Calculated properties

Formula	Symmetry	Case	observed	Method	Remark	Result
RbLiU2S5	I4/mcm, no. 140	300 K	-	r2SCAN	-	κ_lat (a axis) 2.2 W m⁻¹ K⁻¹; κ_lat (b axis) 2.2 W m⁻¹ K⁻¹; c-axis phonon thermal conductivity kph 1.3 W m⁻¹ K⁻¹
Zn3Al2Se6	R3	at 300 K	-	r2SCAN	-	κL 6.6 W m⁻¹ K⁻¹; lattice thermal conductivity without isotope scattering 6.8 W m⁻¹ K⁻¹; polycrystalline lattice thermal conductivity (100 nm grain size) 2.9 W m⁻¹ K⁻¹; thermal diffusivity of the lattice 4.1 mm²/s; volumetric heat capacity at constant volume 1.60 MJ/(m³ K); heat-capacity-weighted anharmonic linewidth-to-frequency ratio in percent 1.3
GeSiS4	I-4, no. 82	300 K	-	r2SCAN	-	κL 9.4 W m⁻¹ K⁻¹; lattice thermal conductivity without isotope scattering 9.6 W m⁻¹ K⁻¹; polycrystalline lattice thermal conductivity (100 nm grain size) 5.6 W m⁻¹ K⁻¹; thermal diffusivity of the lattice 6.2 mm²/s; volumetric heat capacity at constant volume 1.51 MJ/(m³ K); heat-capacity-weighted anharmonic linewidth-to-frequency ratio in percent 0.69
CaAgSb	Pnma, no. 62	300 K	thermal conductivity = 0.59 W/(m K) (polycrystal, 98% dense, 300 K, less the electrons' part, laser flash with Dulong-Petit heat capacity)	r2SCAN	-	κL 0.60 W m⁻¹ K⁻¹; lattice thermal conductivity without isotope scattering 0.61 W m⁻¹ K⁻¹; polycrystalline lattice thermal conductivity (100 nm grain size) 0.51 W m⁻¹ K⁻¹; thermal diffusivity of the lattice 0.37 mm²/s; volumetric heat capacity at constant volume 1.61 MJ/(m³ K); heat-capacity-weighted anharmonic linewidth-to-frequency ratio in percent 6.0
Ba2SnS4	P2_1/c, no. 14	300 K	-	r2SCAN+rVV10	-	κL 0.56 W m⁻¹ K⁻¹; lattice thermal conductivity without isotope scattering 0.56 W m⁻¹ K⁻¹; polycrystalline lattice thermal conductivity (100 nm grain size) 0.51 W m⁻¹ K⁻¹; thermal diffusivity of the lattice 0.41 mm²/s; volumetric heat capacity at constant volume 1.35 MJ/(m³ K); heat-capacity-weighted anharmonic linewidth-to-frequency ratio in percent 4.8
Mg2Pt3O8	C2/m	at 600 K	-	r2SCAN	-	κL 13 W m⁻¹ K⁻¹; lattice thermal conductivity without isotope scattering 13 W m⁻¹ K⁻¹; polycrystalline lattice thermal conductivity (100 nm grain size) 7.6 W m⁻¹ K⁻¹; thermal diffusivity of the lattice 3.9 mm²/s; volumetric heat capacity at constant volume 3.26 MJ/(m³ K); heat-capacity-weighted anharmonic linewidth-to-frequency ratio in percent 2.3
AlSiO3	P-31m, no. 162	600 K	-	r2SCAN	-	κL 24 W m⁻¹ K⁻¹; lattice thermal conductivity without isotope scattering 24 W m⁻¹ K⁻¹; polycrystalline lattice thermal conductivity (100 nm grain size) 15 W m⁻¹ K⁻¹; thermal diffusivity of the lattice 7.3 mm²/s; volumetric heat capacity at constant volume 3.34 MJ/(m³ K); heat-capacity-weighted anharmonic linewidth-to-frequency ratio in percent 1.4
YSbSe3	P21/m	at 600 K	-	r2SCAN+rVV10	-	κ_lat (a axis) 1.6 W m⁻¹ K⁻¹; κ_lat (b axis) 2.7 W m⁻¹ K⁻¹; c-axis phonon thermal conductivity kph 0.46 W m⁻¹ K⁻¹
tantalum triselenide	P2_1/m, no. 11	300 K	-	r2SCAN+rVV10	metallic, and in good metals electrons carry most of the heat; the lattice part leaves out scattering by electrons, so may be too high	κ_lat (a axis) 2.8 W m⁻¹ K⁻¹; κ_lat (b axis) 13 W m⁻¹ K⁻¹; c-axis phonon thermal conductivity kph 2.6 W m⁻¹ K⁻¹
RbNdS2	R-3m, no. 166	300 K	-	r2SCAN+rVV10	-	κ_lat (a axis) 4.4 W m⁻¹ K⁻¹; κ_lat (b axis) 4.4 W m⁻¹ K⁻¹; c-axis phonon thermal conductivity kph 2.6 W m⁻¹ K⁻¹
LaTaO4	C2/c	at 300 K	-	r2SCAN	-	κL 3.7 W m⁻¹ K⁻¹; lattice thermal conductivity without isotope scattering 3.7 W m⁻¹ K⁻¹; polycrystalline lattice thermal conductivity (100 nm grain size) 2.9 W m⁻¹ K⁻¹; thermal diffusivity of the lattice 1.6 mm²/s; volumetric heat capacity at constant volume 2.34 MJ/(m³ K); heat-capacity-weighted anharmonic linewidth-to-frequency ratio in percent 2.9
Sr3P4O13	P-1	at 300 K	-	r2SCAN	-	κL 0.97 W m⁻¹ K⁻¹; lattice thermal conductivity without isotope scattering 0.97 W m⁻¹ K⁻¹; polycrystalline lattice thermal conductivity (100 nm grain size) 0.92 W m⁻¹ K⁻¹; thermal diffusivity of the lattice 0.48 mm²/s; volumetric heat capacity at constant volume 2.04 MJ/(m³ K); heat-capacity-weighted anharmonic linewidth-to-frequency ratio in percent 4.5